{"formula": "iron boride (Fe₄B)", "sg": "P4/mbm", "case": "double counting: fixed, kelvin: 600", "xc": "PBEsol+DMFT at 600 K with a fixed double counting, paramagnetic", "paramagnet's gap by DMFT [eV]": 0.0, "lasting local moment by DMFT [μB]": 2.2, "instantaneous local moment by DMFT [μB]": 2.57}
{"formula": "ZB gallium arsenide", "case": "under biaxial strain of -1% in the (001) plane", "xc": "GGA-PBE", "remark": "doubtful: the gap is so narrow that the bands may be crossed or inverted", "computed band gap [eV]": 0.12, "experiment": "unstrained GaAs (sphalerite, F-43m): band gap 1.42 eV (298 K)"}
{"formula": "intermetallic ZnInGa₂Sn", "sg": "I4mm", "xc": "r²SCAN", "density [g/cm³]": 6.59, "cohesive energy [eV/atom]": 2.46, "states at Fermi level [per eV per atom]": 0.331}
{"formula": "matlockite-type BaFBr", "sg": "P4/nmm", "xc": "TPSS", "computed smallest direct gap [eV]": 5.050, "experiment": "optical gap 7.6 eV (excitation spectrum threshold)"}